According to r²SCAN+rVV10, orthorhombic Ba2FeUS5 (space group Cmc21) has a net spin moment of 0.0 μB per atom.

At the r²SCAN+U level, monoclinic Li5Mn2CrO8 (space group C2/m) shows a net spin moment of 0.0 μB per atom.

At the r²SCAN+rVV10 level, Hg4Cd30Te (space group P3) shows a net spin moment of 0.0 μB per atom.

According to r²SCAN+U, monoclinic Sr2Cu5F14 (space group C2/c) has a net spin moment of 0.0 μB per atom.

According to r2SCAN, tetragonal RhPt2Au (space group P4mm) has a net spin moment of 0.5 μB per atom.

At the r²SCAN+rVV10 level, CdAs2 (space group Aea2) shows a net spin moment of 0.0 μB per atom.

According to r2SCAN, Heusler Co2TiSi has a net spin moment of 0.5 μB per atom. Experimentally, it has a saturation moment per atom of 0.49 μB (L2_1 Heusler, 5 K, SQUID magnetometry).

According to r²SCAN+D3(BJ), monoclinic Hf2VSe6 (space group C2/m) has a net spin moment of 0.1 μB per atom.

At the r2SCAN level, tetragonal TaFeCo2 (space group P4/mmm) shows a net spin moment of 0.7 μB per atom.

According to HISS, a (100) slab of monoclinic Fe4ZnGa (space group C2/m) (14.0 Å thick) has a net spin moment of 1.9 μB per atom.

At the r2SCAN level, trigonal NbMoSeTe3 (space group P3m1) ((0001)-plane biaxial strain: -3%) shows a net spin moment of 0.1 μB per atom.

At the HSE06 level, tetragonal FeTe (space group I4/m) shows a net spin moment of 1.7 μB per atom.